First-principles data

## 2H-molybdenum disulfide (P63/mmc), Pt interstitial defect (Pt_i), Δμ at the growth limit of lowest defect ΔHf
r²SCAN+rVV10 with HSE06 band edges results
remark: further charges may be stable
formation energy with Fermi level in mid gap: 1.82 eV

## cobalt pyrophosphate (Co2P2O7) (P21/c)
r²SCAN+U results
Curie Weiss temperature: -8.7 K

## GaSe on PdSe2
r²SCAN+rVV10 with HSE06 band edges results
remark: this method failed a lab check: barrier for holes
hole barrier from the lower sheet into the upper: 0.431 eV

## InBPAs (R3m), using the GaBPAs cell parameters
r²SCAN+D3(BJ) results
theoretical band gap: 0.00 eV

## C2H6N4O4PRb (Fdd2), temperature: 300 K
r²SCAN+rVV10 results
frequency below which heat is carried in 100 nm grains (50%): 45 cm-1

## Mn2CoPd (P4/mmm)
r2SCAN meta-GGA results
bulk modulus: 157 GPa

## Ho(OH)2Cl (P21/m), temperature: 300 K
r²SCAN+rVV10 results
lattice thermal conductivity within one 100 nm grain (a): 3.5 W/(m K)
lattice thermal conductivity within one 100 nm grain (b): 6.0 W/(m K)

## BaMg2Ag4 (I4/mmm)
r²SCAN, for the best-conducting or the mean polarisation results
energy of the lowest plasmon for the best-conducting or the mean polarisation: 7.67 eV

## manganese selenite (MnSeO3) (P21/c)
r²SCAN+U results
mean Bader charge (Mn): 1.60 e
mean Bader charge (Se): 2.05 e
mean Bader charge (O): -1.21 e

## Ag2CdGeS4 (Pna21)
HSE06 hybrid DFT results
theoretical least direct gap: 2.01 eV
experiment: band gap = 2.32 eV (UV/vis/NIR diffuse reflectance)

## Ba5PtAu2O (Cmc21)
r2SCAN meta-GGA results
mean Bader basin volume (Ba): 31.8 Å³
mean Bader basin volume (Pt): 41.8 Å³
mean Bader basin volume (Au): 46.7 Å³
mean Bader basin volume (O): 18.6 Å³

## ScBeCH (R-3m)
rev-vdW-DF2 results
energy of formation: -0.56 eV per atom

## Cu3O2(PO4) (Cmc21)
r2SCAN meta-GGA results
energy of formation: -1.25 eV per atom

## Sr2CuGa3Sn4 (P-4m2)
r2SCAN meta-GGA results
plasma frequency: 5.04 eV
rms Fermi velocity: 9.63 ×10⁵ m/s
resistivity times mean free path: 20.5 ×10⁻¹⁶ Ω m²
lowest plasma frequency: 1.73 eV
highest plasma frequency: 6.05 eV
resistivity times mean free path along best axis: 14.7 ×10⁻¹⁶ Ω m²

## Ba2MgP2 (Ibam), temperature: 300 K
r²SCAN+rVV10 results
frequency below which heat is carried in 100 nm grains (50%): 48 cm-1
frequency below which heat is carried in 100 nm grains (90%): 182 cm-1

## ordered Rb0.5Na0.5HgI3 (R3)
r²SCAN+rVV10 results
nearest neighbours (Hg–I): 2.73 Å
nearest neighbours (Na–I): 3.18 Å
nearest neighbours (Rb–I): 3.53 Å